At the HSE06 with spin–orbit coupling level, valence-band holes in PtSnS₄ (C2/m) shows a S (900 K, doping 1e+18 cm⁻³) of 676 μV K⁻¹, a S (900 K, doping 1e+19 cm⁻³) of 478 μV K⁻¹, a S (900 K, doping 1e+20 cm⁻³) of 284 μV K⁻¹ and a S (900 K, doping 1e+21 cm⁻³) of 116 μV K⁻¹.
According to HSE06, Ti₃Ge (I4/mmm) has a density of states within about 0.2 eV of the Fermi energy of 0.644 states/eV per atom, a ⟨vF⟩ of 3.453 10⁵ m/s, a Voigt–Reuss–Hill shear modulus of 75.33 GPa, an aggregate Young's modulus Y (VRH) of 191.3 GPa, a c11 of 194.7 GPa and a c12 of 149.3 GPa.
According to r2SCAN, ScFeCo₂Sb₂ (Pmn2₁) has a Fermi-level density of states g(EF) in the presence of SOC of 0.28 per eV per atom.
At the HSE06 level, Cd₄SSe₃ (Pm) (+0.8% biaxial strain in the (001) plane) shows a distance from S to its farthest first-shell neighbor of 2.588 angstrom and an out-of-plane strain ε⊥ for the (001) orientation of -0.840 %.
At the r²SCAN+rVV10 level, a (3 1 1)-oriented surface of Ac₂BiO₂ (Cmce) (remark: perhaps lowered by a distortion) shows a surface energy of 0.9 J m⁻².
According to r²SCAN+U, Bi₆Zn₃Fe₄O₂₄ (P-1) has a ΔE to next VB (same spin) of 0.08 eV.
According to r²SCAN+rVV10, RbTlWS4 (P21/m) has an electron effective mass m* of 1.20 mₑ.
According to r²SCAN+rVV10, with faces that a learned potential relaxed and DFT didn't, KSc₂Sb₂ (I4/mmm) (face: (0 0 1)) has a formation energy of a 5 nm nanoparticle from MLIP-relaxed slabs (no DFT relaxation) of -0.656 eV/atom.
At the r²SCAN with HSE06 band edges level, a S vacancy defect (VS) in Cu₂CdSiTe₂S₂ (Fmm2) (in the growth that favours it most) (remark: further charges may be stable) shows a defect formation energy with EF halfway between the VBM and CBM of 1.57 eV.
At the r2SCAN level, Rh₆PdPt (P4/mmm) shows an optical absorption per unit volume of a small spherical particle in water between 400 and 700 nm of 6.8 μm²/μm³ and an optical absorption per unit volume of a small spherical particle in water between 700 and 1350 nm of 1.4 μm²/μm³.
According to r²SCAN+rVV10, C₅H₆N₃NaO₇ (P2₁/m) has an energy above the hull (EAH) of 450 meV/atom, a cohesive energy of 4.54 eV/atom and a mass density of 1.92 g cm⁻³.
At the PBEsol level, Ti substituting for Al in AgAlTe2 (I-42d) (10% Ti) shows a total spin moment ms of the cell of 1 μ_B and a maximum local spin moment of 0.857 μ_B.
According to r2SCAN, La₂Ir₇ (R-3m) has a Fermi-level density of states g(EF) in the presence of SOC of 0.97 per eV per atom and a cohesive energy Ec including the spin-orbit interaction of 6.33 eV/atom.
According to PBEsol, Ti₅Mg₃ (Cmmm) (remark: without LO-TO splitting) has a highest-frequency Γ mode without LO–TO splitting of 333 cm-1.
According to r2SCAN, tetragonal SrCuO₂ (at 300 K) has an a-axis lattice thermal conductivity of 12 W/(m K), a κph ∥ b of 12 W/(m K) and a phonon thermal conductivity parallel to c of 6.2 W/(m K).
According to HSE06, SrCo2V2O8 (I41cd) has a calculated band gap of 3.7 eV.
According to r²SCAN+rVV10, Sn₄As₃Se (Cmmm) has a CIE L* of 87, a color coordinate a* of -2, a CIE b* of 1 and a metric chroma C*ab of 3.
According to r²SCAN+rVV10, a (1 0 0)-oriented surface of Na₂Ni₃Ge₅ (Ibam) (no spin) has a surface energy of 0.9 J m⁻².
According to r2SCAN, Sr3TcH7 (P63/mmc) has an electron eff. mass (ab plane) of 1.1 mₑ and an electron effective mass along [001] of 0.78 mₑ.
According to r²SCAN+rVV10, GaTeS₃ (P2₁/c) has a hydrostatic pressure coefficient of the energy gap of -75.2 meV/GPa, a calculated V(dE_g/dV) of 1.61 eV, a calculated direct band gap deformation potential ∂Eg,dir/∂ln V of 1.70 eV and a bulk modulus −V(∂P/∂V) of 21.5 GPa.
According to r²SCAN shifted to the HSE06 gap, KAgSO₄ (P31c) has a real part of the refractive index at 589 nm with the electric field perpendicular to c of 1.62 and a real part of the refractive index for E ∥ c at 589 nm of 1.61.
According to r2SCAN, ErNiB₄ (Pbam) has a first-neighbor distance r(B–B) of 1.71 angstrom, a nearest-neighbour bond length d(Ni–B) of 2.20 angstrom and a nearest-neighbour bond length d(Er–B) of 2.56 angstrom.
According to HISS+SOC, Te substituting for Hf in HfS3 (P21/m) (1 in 8) has a calculated largest eigenvalue gap in the neighborhood of the Fermi level of 2.270 eV and a calculated HOMO-LUMO energy gap ΔEHL of 2.270 eV. Experiment gives undoped HfS3 (ZrSe3 type, P21/m) an optical gap of 1.95 eV (diffuse reflectance spectroscopy).
According to PBEsol, RbNpCuS₃ (Cmcm) has a mass density of 5.650 g cm⁻³, an average distance from each atom to its closest neighbor of 2.519 angstrom, a lattice parameter a of 3.915 angstrom, a b-axis lattice constant of 14.40 angstrom, a unit cell dimension c of 10.06 angstrom and a mean Rb–neighbor distance (13 nearest neighbors) of 3.595 angstrom. Measurements on it find a = 3.962, b = 14.372, c = 10.223 Å (100 K, diffraction, on the paper's own axes).
At the r2SCAN level, Sc₂Ga₂Te (R-3m) shows an optical absorption per unit volume of a small spherical particle in water between 400 and 700 nm of 14 μm²/μm³ and an optical absorption per unit volume of a small spherical particle in water between 700 and 1350 nm of 5.0 μm²/μm³.
According to r²SCAN+rVV10, Ba₂PdNpS₆ (C2/m) has an energy above the hull (EAH) of 79 meV/atom, a cohesive energy of 4.84 eV/atom, a mass density of 5.49 g cm⁻³ and a spin-orbit-corrected formation energy per atom of -1.612 eV/atom.
According to r²SCAN+rVV10, C₁₁H₁₅ClN₄ (P2₁) has a ΔE(VB1–VB2) of 0.00 eV.
At the r2SCAN level, SrPtAl2Ge (I4mm) shows an absorptive part of the interband relative permittivity at 3 eV of 16 and an absorptive part of the interband relative permittivity at 5 eV of 7.9.
At the r²SCAN+rVV10 level, a sheet of W2SeTe3 (Cm) (3 layers) shows a cleaving energy of 0.4 J m⁻².
According to LDA, NaTl₂TaO₄ (Cm) (remark: doubtful: it includes the strain energy of another functional's geometry) has an E_form of -2.0 eV/atom.
According to r2SCAN, LaCu₃S₃ (P-31m) has a maximum phonon wavenumber of 328 cm-1, a phonon band centre of 167 cm-1, a Debye temperature ΘD based on the mean phonon frequency ⟨ω⟩ of 321 K, a widest gap in the phonon density of states of 49 cm-1, a zero-point energy (ZPE) of 31.1 meV/atom and a cV(298 K) of 0.384 J/(g K).
According to r²SCAN with HSE06 band edges, a substitutional Li impurity at the Y site (LiY) in cubic Y₂O₃ (Ia-3) (site 8a at 0 0 0) has a number of unpaired electrons in the +2 charge state of 0.00, a number of unpaired electrons in the +1 charge state of 1, a number of unpaired electrons in the 0 charge state of 0.00, a number of unpaired electrons in the -1 charge state of 1 and a number of unpaired electrons in the -2 charge state of 0.00.